Crystal; Space group; System; Theory; Computed band gap [eV]; expt.
orthorhombic NiMn2Cl6; Pnnm; -; r²SCAN+U; 2.50; -
matlockite-type BaFI; -; -; HSE06@PBE; 4.81; -
orthorhombic LiAgI2; Pmc2_1; -; DD-RSH-CAM with spin-orbit coupling; 4.71; -
tetragonal Ba2PbSnF8; P4mm; -; PBE+D3(BJ); 3.44; -
Ta3NbC2; Cm; -; SCAN; 0.00; -
Rb2Hg3Sn2F12; R-3; -; r²SCAN+rVV10; 2.60; -
trigonal ZrSn3Se8; P-3m1; 2D slab, 2 layers; r²SCAN+D3(BJ); 0.57; -
tetragonal silver mercury iodide (Ag2HgI4); I-4; -; DFT-PBE; 1.20; Ag2HgI4 (I-4): band gap = 2.45 eV (nanostructure, diffuse reflectance)
Na3PSe3S; R3m; -; r²SCAN+rVV10; 1.61; -
monoclinic LiB3CO3; C2; -; DD-r²SCANH; 4.89; -
MnFeAlB2; Cmcm; -; DFT-r2SCAN; 0.00; -
ScGaN2; R-3m; -; DFT-HSE06; 2.71; -